Computed values

r2SCAN predicts that Nb2Cu (Fmmm, No. 69) (remark: metallic, and in good metals electrons carry most of the heat) has a bulk over shear modulus of 3.83, a longitudinal sound speed of 5.00 km/s, a transverse sound speed of 2.20 km/s, a mean sound speed of 2.48 km/s, a Debye temperature of 294 K and a minimum lattice thermal conductivity of 0.83 W/(m K).
BLYP gives Ca2Ge (Pnma) a volume of 29.1 Å³/atom. In experiments on Ca2Ge (P63mc), the volume is 31.39 Å³/atom (diffraction).
r2SCAN+rVV10 predicts that amorphous S0.63Se0.24P0.13 (remark: a learned potential made the glass) has a density of 2.57 g/cm³.
r2SCAN with HSE06's shift gives amorphous Ge0.32Se0.3S0.28Te0.1 (remark: a learned potential made the glass; this method failed a lab check: Tauc gap, between like materials) a calculated Tauc gap of 1.503 eV.
r2SCAN predicts that TaMn2Fe6 (I4_1/amd, No. 141) has a net moment of 2.16 μB/atom.
r2SCAN+rVV10 shifted to the HSE06 gap gives Cs2LiCuCl4 (Fddd, No. 70) a refractive index at long wavelengths of 1.67, an electronic permittivity of 2.79, a refractive index at 589 nm of 1.69, a birefringence at long wavelengths of 0.018, a birefringence at 589 nm of 0.019 and a Abbe number of 45.
PBEsol gives a neutral vacant silicon site (next to 1 Si and 3 Sn) in ordered Sn0.4375Ge0.3125Si0.25 (P1, No. 1) (32-atom supercell, referenced to the pure elements) a defect formation energy of 0.98 eV.
r2SCAN gives NaAg2BiO4 (P4/nmm) a states at the Fermi level per eV per atom of its element (Ag 4d) of 0.37, a states at the Fermi level per eV per atom of its element (Bi 6s) of 0.003, a states at the Fermi level per eV per atom of its element (Bi 6p) of 0.088 and a states at the Fermi level per eV per atom of its element (O 2p) of 0.22.
r2SCAN + SOC gives ordered Hg0.5Zn0.5Cl (I4/mcm, No. 140) a valence spin splitting of 0.00 meV, a valence spin splitting coefficient α of 0.00 eV Å, a conduction spin splitting of 0.00 meV and a conduction spin splitting coefficient α of 0.00 eV Å.
r2SCAN gives Ba3ZrNb2O9 (P-3m1, No. 164) a magnetisation of 0.026 T and a spin polarisation at Fermi level of 4 %.
r2SCAN+rVV10 gives Ra2US6 (P4_2/nmc, No. 137) a nearest neighbours (S–S) of 2.08 Å, a nearest neighbours (U–S) of 2.78 Å and a nearest neighbours (Ra–S) of 3.30 Å.
r2SCAN+rVV10 shifted to the HSE06 gap gives KTl3In2I6 (C2/m) a calculated onset above band gap of 0.09 eV, an onset of direct absorption at 10 per μm of 3.10 eV, a direct absorption at 589 nm of 0.00 per μm and an efficiency of an ideal solar cell 0.5 μm thick by direct absorption of 11.5 %.
r2SCAN+rVV10 predicts that N3S4O2F (P2_1/c, No. 14) has a field gradient Vzz (F) of 23.7 ×10²¹ V/m² and a field gradient's asymmetry (F) of 0.04.
r2SCAN gives arsenopyrite-type RhP2 a vibrational free energy (50 K) of 56 meV/atom, a vibrational free energy (100 K) of 55 meV/atom, a vibrational free energy (200 K) of 47 meV/atom, a vibrational free energy (298 K) of 31 meV/atom, a vibrational free energy (600 K) of -58 meV/atom and a vibrational free energy (1000 K) of -232 meV/atom.
r2SCAN+rVV10 with HSE06 band edges predicts that a cubic AgCl (100)/trigonal Ba3MgNb2O9 (01-11) junction has a valence offset (film less substrate) of 1.63 eV and a conduction offset (film less substrate) of -0.269 eV.
r2SCAN gives ZrSi2-type HfSi2 (T = 600 K) (remark: metallic, and in good metals electrons carry most of the heat; by r2SCAN, their part is 44 W/(m K) at 300 K; the lattice part leaves out scattering by electrons, so may be too high) a lattice thermal conductivity (a) of 10 W/(m K), a lattice thermal conductivity (b) of 5.8 W/(m K) and a lattice thermal conductivity (c) of 13 W/(m K).